{"formula": "tetragonal Li2BaTiS4", "sg": "I-42m, No. 121", "xc": "DFT (PBE)", "heat of formation [eV per atom]": -1.56}
{"formula": "trigonal LiCdGaF6", "sg": "P312, No. 149", "xc": "DFT (r2SCAN)", "net magnetization [μB per atom]": 0.00}
{"formula": "rock-salt ScAs", "sg": "Fm-3m", "case": "+2.4% biaxial strain in the (001) plane, other dimensions held", "xc": "DFT (r2SCAN)", "lowest Γ-point phonon frequency excluding acoustic modes (imaginary reported as negative) [cm^-1]": 198.3, "basal-plane ρe-ph at 300 K [μΩ-cm]": 24.24, "ρc (phonon-limited, 300 K) [μΩ-cm]": 21.07, "λ": 0.106, "electronic mean free path ℓ at 300 K [nm]": 27.30, "lab value": "unstrained ScAs (Fm-3m): resistivity = 219 μΩ cm (powder, 300 K, four-lead)"}
{"formula": "orthorhombic Rb2ZnTe2", "sg": "Ibam, No. 72", "xc": "DFT (r2SCAN)", "cell volume per atom [Å^3/atom]": 39.1}
{"formula": "Ca2CrReO6", "sg": "P21/c", "xc": "r2SCAN+rVV10", "maximum on-site magnetic moment [μB]": 2.22, "μ_0M_s [T]": 0.11, "Fermi-level spin polarization magnitude [%]": 100, "E(lowest non-FM order) − E(FM) [meV per magnetic atom]": -113}
{"formula": "α-MnTe", "sg": "P6_3/mmc, No. 194", "xc": "r2SCAN+rVV10", "maximum altermagnetic spin splitting [eV]": 1.18, "average AM spin splitting [eV]": 0.267, "E(lowest non-altermagnetic order) − E(lowest altermagnetic order) [meV per magnetic atom]": 39.7}
{"formula": "2H-SnS2", "sg": "P-3m1, No. 164", "xc": "r2SCAN+D3(BJ)", "theoretical Eg^dir [eV]": 2.195, "lab value": "smallest direct gap = 2.88 eV (optical measurement)"}
{"formula": "monoclinic CdZn3S4", "sg": "Cm, No. 8", "xc": "DFT (PBEsol)", "bulk modulus B0 [GPa]": 72}
{"formula": "hcp Pd", "sg": "P63/mmc", "xc": "PET-MAD-S 1.6 (machine-learned potential)", "G_Hill [GPa]": 38.45, "modulus of elasticity (Hill average) [GPa]": 107.2, "elastic modulus C11 [GPa]": 225.9, "elastic modulus C12 [GPa]": 162.9, "elastic modulus C13 [GPa]": 122.8, "elastic modulus C33 [GPa]": 253.0, "lab value": "Pd (Fm-3m): shear modulus = 46 GPa; Pd (fcc, Fm-3m): Young's modulus = 113 GPa"}
{"formula": "NiAs-type ScTe", "xc": "DFT (PBEsol)", "lowest Γ-point phonon frequency excluding acoustic modes (imaginary reported as negative) [cm^-1]": 120.1, "basal-plane ρe-ph at 300 K [μΩ-cm]": 57.46, "ρc (phonon-limited, 300 K) [μΩ-cm]": 36.05, "λ": 0.378, "electronic mean free path ℓ at 300 K [nm]": 4.035}
{"formula": "rhombohedral WO3", "sg": "R3c, No. 161", "xc": "DFT (r2SCAN)", "net magnetization [μB per atom]": 0.00}
{"formula": "RbNi2P2", "sg": "I4/mmm", "case": "(001) surface, another cut, no spin", "xc": "DFT (PBE)", "surface energy σ [J m-2]": 0.46}
{"formula": "monoclinic ScCu3In2O6", "sg": "C2/m, No. 12", "xc": "MACE-MPA-0 (machine-learned potential)", "G_Hill [GPa]": 33.74, "modulus of elasticity (Hill average) [GPa]": 92.16, "Poisson's ratio (Voigt–Reuss–Hill average)": 0.366, "polycrystalline longitudinal elastic wave velocity vl [km s⁻¹]": 5.358, "S-wave velocity of the polycrystalline material [km s⁻¹]": 2.464, "θD from elastic constants [K]": 343.1}
{"formula": "orthorhombic LiBaLaBeO4", "sg": "Cmc2_1, No. 36", "xc": "DFT (PBE)", "cell volume per atom [Å^3/atom]": 13.0}
{"formula": "ZrTi6N7", "sg": "C2/m", "xc": "DFT (PBEsol)", "heat of formation [eV per atom]": -1.94}
{"formula": "cubic CaYRh4", "sg": "F-43m, No. 216", "xc": "DFT (PBEsol)", "ωln [meV]": 15.5, "intrinsic London penetration depth [nm]": 53, "clean-limit coherence length [nm]": 957, "twice the first moment of the Eliashberg function α²F(ω) [meV²]": 120}
{"formula": "Rb2Ac2ZnTe5", "sg": "C2/m", "xc": "r2SCAN+rVV10", "density [g/cm^3]": 5.42, "E_coh per atom [eV per atom]": 3.84}
{"formula": "orthorhombic TcP3", "sg": "Pnma, No. 62", "xc": "DFT (r2SCAN)", "cell volume per atom [Å^3/atom]": 16.6}
{"formula": "hexagonal NbSiC2", "sg": "P6_3mc, No. 186", "xc": "PET-OMat-S (machine-learned potential)", "remark": "without LO-TO splitting", "highest optical phonon frequency at Γ [cm^-1]": 708}
{"formula": "NaCl-type InTe", "case": "(111) biaxial strain, ε = -3%", "xc": "CHGNet 0.3.0 (machine-learned potential)", "cell volume per atom [Å^3/atom]": 31.0, "lab value": "unstrained InTe (Fm-3m): volume = 29.22 Å³/atom (diffraction)"}
{"formula": "rhombohedral Cs3Mo2Br9", "sg": "R3m, No. 160", "xc": "DFT (r2SCAN)", "heat of formation [eV per atom]": -1.40}
{"formula": "BaPt2", "sg": "Fd-3m", "xc": "DFT (r2SCAN)", "absorption length at 30.4 nm (TDDFT) [nm]": 15.9, "absorption length at 58.4 nm (TDDFT) [nm]": 4.8, "TDDFT reflectance at 30.4 nm [%]": 1.51, "TDDFT reflectance at 58.4 nm [%]": 19.5}
{"formula": "cubic NaMn7O12", "sg": "Im-3, No. 204", "xc": "PBEsol+DMFT at 600 K", "magnetic-ion share of the DMFT DOS at the gap edge where that share is smaller (0 if gapless or if a wide band sets the gap) [%]": 0.0, "mean persistent Mn moment (DMFT) [μB]": 3.6}
{"formula": "tetragonal TbPd2Si2", "sg": "I4/mmm, No. 139", "xc": "DFT (PBE)", "cell volume per atom [Å^3/atom]": 17.3, "lab value": "volume = 16.34 Å³/atom (diffraction)"}